Q: What does B3LYP give for titanite-type CaSi2O5 (C2/c)?
A: The shear modulus (isotropic average) is 85.7 GPa, the tensile modulus (isotropic) is 221 GPa, the isotropic Poisson ratio ν is 0.288, the single-crystal elastic constant C11 is 256 GPa, the single-crystal elastic constant C12 is 90.5 GPa and the single-crystal elastic constant C13 is 90.6 GPa.

Experiment gives Ca3Ga3TaSi2O14 (P321) a C11 of 152 GPa (langasite type, single crystal, 298 K, resonance-antiresonance), a C12 of 74.6 GPa (296 K, at constant electric field) and a C13 of 85.5 GPa (impedance and pulse-echo).
Task: estimate the HSE06+D3 result for Ca3Ga3TaSi2O14 (P321).
Answer: shear modulus (isotropic average) 42.7 GPa, tensile modulus (isotropic) 114 GPa, isotropic Poisson ratio ν 0.336, single-crystal elastic constant C11 164 GPa, single-crystal elastic constant C12 80.1 GPa and single-crystal elastic constant C13 83.2 GPa

As measured, Y2O3 (Ia-3) has a shear modulus of 67 GPa, a Young's modulus of 175 GPa (bixbyite), a Poisson's ratio of 0.3, a C11 of 223.6 GPa (single crystal, 295 K, Brillouin spectroscopy) and a C12 of 112.4 GPa (single crystal, 295 K, Brillouin spectroscopy).
Q: What does rev-vdW-DF2 give for cubic Y2O3 (Ia-3)?
A: The shear modulus (isotropic average) is 64.9 GPa, the tensile modulus (isotropic) is 169 GPa, the isotropic Poisson ratio ν is 0.304, the single-crystal elastic constant C11 is 214 GPa, the single-crystal elastic constant C12 is 109 GPa and the single-crystal elastic constant C13 is 109 GPa.

Measurements on CaMgSi2O6 (C2/c) find a shear modulus of 67 GPa (clinopyroxene, 298 K), a Young's modulus of 170 GPa (diopside, sintered bioceramic) and a Poisson's ratio of 0.252 (diopside, single crystal, 298 K, Hill average from single-crystal elastic constants, Brillouin scattering).
Q: What does BLYP give for diopside (CaMgSi₂O₆)?
A: The shear modulus (isotropic average) is 59.3 GPa, the tensile modulus (isotropic) is 146 GPa, the isotropic Poisson ratio ν is 0.229, the single-crystal elastic constant C11 is 168 GPa, the single-crystal elastic constant C12 is 53.7 GPa and the single-crystal elastic constant C13 is 44.8 GPa.

Q: What does PBE+U give for NaMnF3 (Pnma)?
A: The shear modulus (isotropic average) is 25.9 GPa, the tensile modulus (isotropic) is 67.6 GPa, the isotropic Poisson ratio ν is 0.304, the single-crystal elastic constant C11 is 106 GPa, the single-crystal elastic constant C12 is 37.3 GPa and the single-crystal elastic constant C13 is 45.2 GPa.

In the lab, TaB2 (P6/mmm) shows a shear modulus of 228 GPa (powder) and a Young's modulus of 478 GPa (ceramic, 298 K, extrapolated to zero porosity).
Q: What does r2SCAN+D4 give for hexagonal TaB₂?
A: The shear modulus (isotropic average) is 212 GPa, the tensile modulus (isotropic) is 521 GPa, the isotropic Poisson ratio ν is 0.231, the single-crystal elastic constant C11 is 635 GPa, the single-crystal elastic constant C12 is 149 GPa and the single-crystal elastic constant C13 is 219 GPa.

In experiments on Ag (Fm-3m), the shear modulus is 29 GPa (fcc), the Young's modulus is 75 GPa (fcc), the Poisson's ratio is 0.379 (polycrystal, 291 K, worked), the C11 is 119 GPa (single crystal) and the C12 is 89.7 GPa (single crystal, 293 K, isothermal).
Q: What does AM05 give for Ag?
A: The shear modulus (isotropic average) is 35.6 GPa, the tensile modulus (isotropic) is 96.8 GPa, the isotropic Poisson ratio ν is 0.361, the single-crystal elastic constant C11 is 141 GPa, the single-crystal elastic constant C12 is 104 GPa and the single-crystal elastic constant C13 is 104 GPa.

Q: What does B3LYP give for PbFeO(BO₃) (Pnma)?
A: The shear modulus (isotropic average) is 33.3 GPa, the tensile modulus (isotropic) is 84.2 GPa, the isotropic Poisson ratio ν is 0.265, the single-crystal elastic constant C11 is 49.9 GPa, the single-crystal elastic constant C12 is 36.6 GPa and the single-crystal elastic constant C13 is 53.8 GPa.

Task: estimate the RPBE result for NaVSi2O6 (C2/c).
Answer: shear modulus (isotropic average) 64.5 GPa, tensile modulus (isotropic) 161 GPa, isotropic Poisson ratio ν 0.247, single-crystal elastic constant C11 191 GPa, single-crystal elastic constant C12 77.8 GPa and single-crystal elastic constant C13 44.9 GPa

Experiment gives ZrFe2 (Fd-3m) a shear modulus of 75.6 GPa (C15 Laves, polycrystal, corrected for porosity, ultrasonic pulse-echo), a Young's modulus of 186 GPa (polycrystal, sound velocities) and a Poisson's ratio of 0.26 (polycrystal, derived from the sound-velocity E and G of Okada et al.).
Q: What does HSE06+D3 give for C15 ZrFe₂ (Fd3̄m)?
A: The shear modulus (isotropic average) is 80.4 GPa, the tensile modulus (isotropic) is 201 GPa, the isotropic Poisson ratio ν is 0.252, the single-crystal elastic constant C11 is 240 GPa, the single-crystal elastic constant C12 is 82.4 GPa and the single-crystal elastic constant C13 is 82.4 GPa.

In experiments on CuGaTe2 (I-42d), the Young's modulus is 60.4 GPa (chalcopyrite, ultrasound).
Task: estimate the OFR2 result for chalcopyrite CuGaTe2 (I-42d).
Answer: shear modulus (isotropic average) 27.5 GPa, tensile modulus (isotropic) 71.2 GPa, isotropic Poisson ratio ν 0.294, single-crystal elastic constant C11 81.3 GPa, single-crystal elastic constant C12 45.9 GPa and single-crystal elastic constant C13 45.7 GPa

Q: What does SCAN give for δ′-LiAl₃ (Pm3̄m)?
A: The shear modulus (isotropic average) is 48.5 GPa, the tensile modulus (isotropic) is 118 GPa, the isotropic Poisson ratio ν is 0.221, the single-crystal elastic constant C11 is 149 GPa, the single-crystal elastic constant C12 is 31.5 GPa and the single-crystal elastic constant C13 is 31.5 GPa.